Q: What does r²SCAN+rVV10 give for I41md TaAs(001) on P42/mnm SnO2(100)?
A: The minimum interfacial distance is 1.89 Å.

Q: What does r²SCAN give for a (100)-oriented surface of NdIrIn$_{2}$ (#63) (outermost layer NdIrIn$_{2}$, subsurface NdIrIn$_{2}$)?
A: The surface energy is 1.24 J/m2.

Task: estimate the r²SCAN result for fluorite-type LaH2 (Fm-3m).
Answer: formation enthalpy -0.74 eV atom⁻¹
Experimentally, it has a formation enthalpy of -208 kJ/mol (roughly).

Task: estimate the r²SCAN result for Sr$_{4}$Mg$_{3}$Ga$_{2}$ (#12).
Answer: width of the energy range where the principal components of Re ε differ in sign 0.00 eV and avg. Im ε$_{inter}$ for λ from 800 to 2500 nm 40